crystal  space group  system  method  remark  result  experimental value
monoclinic ZrMoWO₈  Cm, No. 8  [010] axis strained uniaxially by -0.75%  G0W0+BSE  -  Eb^exc of the direct-exciton ground state 0.835 eV; refractive index at λ = 589 nm from the Bethe–Salpeter equation 2.029  -
tetragonal XeF₄  I4/m, No. 87  4 GPa  G0W0+BSE  -  Eb^exc of the direct-exciton ground state 2.611 eV; energy of the lowest optically active exciton 5.768 eV; refractive index at λ = 589 nm from the Bethe–Salpeter equation 1.727  -
tetragonal LaVO4  I41/amd  +2.25% biaxial strain in the (001) plane  HSE06+BSE  doubtful  Eb^exc of the direct-exciton ground state 1.181 eV; energy of the lowest optically active exciton 4.047 eV; refractive index at λ = 589 nm from the Bethe–Salpeter equation 2.081  -
monoclinic PbCdBr₂I₂  C2/m, No. 12  +2.25% shear deformation between [010] and [001]  G0W0+BSE  -  Eb^exc of the direct-exciton ground state 0.696 eV; refractive index at λ = 589 nm from the Bethe–Salpeter equation 2.275  -
cubic Rb₂MgCdF₆  Fm3̄m, No. 225  (001) in-plane biaxial strain of +2%  HSE06+BSE  -  Eb^exc of the direct-exciton ground state 1.667 eV; energy of the lowest optically active exciton 5.782 eV; refractive index at λ = 589 nm from the Bethe–Salpeter equation 1.551  -
tetragonal zircon BiVO₄  -  -  HSE06+BSE  -  Eb^exc of the direct-exciton ground state 0.465 eV; energy of the lowest optically active exciton 3.268 eV; refractive index at λ = 589 nm from the Bethe–Salpeter equation 2.469  BiVO4 (phase not stated): refractive index = 2.45 (single crystal, at 670 nm, mean refractive index)
monoclinic Ge₂H₁₂B₂N₂  P2₁/c, No. 14  -  G0W0+BSE  -  Eb^exc of the direct-exciton ground state 0.905 eV; refractive index at λ = 589 nm from the Bethe–Salpeter equation 1.782  -
tetragonal C₂ZnN₂  I4̄2d, No. 122  -  HSE06+BSE  -  Eb^exc of the direct-exciton ground state 2.793 eV; energy of the lowest optically active exciton 4.784 eV; refractive index at λ = 589 nm from the Bethe–Salpeter equation 1.566  C2ZnN2 (Pn-3m): refractive index = 1.47 (powder, at 589 nm, grain immersion in white light)
orthorhombic Rb₂Li₂HfSe₄  C222, No. 21  -  G0W0+BSE  -  Eb^exc of the direct-exciton ground state 0.870 eV; refractive index at λ = 589 nm from the Bethe–Salpeter equation 2.150  -
thortveitite-type Sc₂Ge₂O₇  -  -  HSE06+BSE  -  Eb^exc of the direct-exciton ground state 0.882 eV; energy of the lowest optically active exciton 5.501 eV; refractive index at λ = 589 nm from the Bethe–Salpeter equation 1.958  refractive index = 1.847
cubic Cs₂NaAlH₆  Fm3̄m, No. 225  -  HSE06+BSE  -  Eb^exc of the direct-exciton ground state 0.534 eV; refractive index at λ = 589 nm from the Bethe–Salpeter equation 2.068  -
SiC2N4  Pn-3m  -  HSE06+BSE  -  Eb^exc of the direct-exciton ground state 2.096 eV; energy of the lowest optically active exciton 4.165 eV; refractive index at λ = 589 nm from the Bethe–Salpeter equation 1.823  -
SrCO3  R3m  -  HSE06+BSE  -  Eb^exc of the direct-exciton ground state 2.238 eV; refractive index at λ = 589 nm from the Bethe–Salpeter equation 1.780  SrCO3 (Pnma): refractive index = 1.61 (at 589 nm)
C2Br6Zn  P21/c  at 2 GPa  HSE06+BSE  -  Eb^exc of the direct-exciton ground state 1.052 eV; energy of the lowest optically active exciton 2.592 eV  -
K2RbBiF6  R3  -  HSE06+BSE  -  Eb^exc of the direct-exciton ground state 2.076 eV; energy of the lowest optically active exciton 4.183 eV; refractive index at λ = 589 nm from the Bethe–Salpeter equation 1.614  -
Hf2N2Se  Immm  on the lattice of Hf2N2S  HSE06+BSE  -  Eb^exc of the direct-exciton ground state 0.218 eV; energy of the lowest optically active exciton 2.689 eV; refractive index at λ = 589 nm from the Bethe–Salpeter equation 3.045  -
Rb2ZrCl6  P-3m1  -  G0W0+BSE  -  Eb^exc of the direct-exciton ground state 1.967 eV; energy of the lowest optically active exciton 5.134 eV; refractive index at λ = 589 nm from the Bethe–Salpeter equation 1.742  -
Rb3SbF6  R3  -  HSE06+BSE  -  Eb^exc of the direct-exciton ground state 1.891 eV; energy of the lowest optically active exciton 3.815 eV; refractive index at λ = 589 nm from the Bethe–Salpeter equation 1.649  -
hexagonal AlB₂N₃  P6₃/mcm, No. 193  2D form, number of layers: 1  HSE06+BSE  -  Eb^exc of the direct-exciton ground state 1.865 eV; energy of the lowest optically active exciton 3.056 eV  -
NaTaF6  Fm-3m  -  HSE06+BSE  -  Eb^exc of the direct-exciton ground state 4.619 eV; energy of the lowest optically active exciton 4.788 eV; refractive index at λ = 589 nm from the Bethe–Salpeter equation 1.446  -
Ca3PbF8  Pm-3m  -0.8% biaxial strain in the (001) plane  HSE06+BSE  -  Eb^exc of the direct-exciton ground state 1.415 eV; energy of the lowest optically active exciton 5.603 eV; refractive index at λ = 589 nm from the Bethe–Salpeter equation 1.687  -
cubic Rb₂HfBr₆  Fm3̄m, No. 225  in the Rb₂HfCl₆ lattice  HSE06+BSE  -  Eb^exc of the direct-exciton ground state 1.008 eV; energy of the lowest optically active exciton 3.550 eV; refractive index at λ = 589 nm from the Bethe–Salpeter equation 2.174  -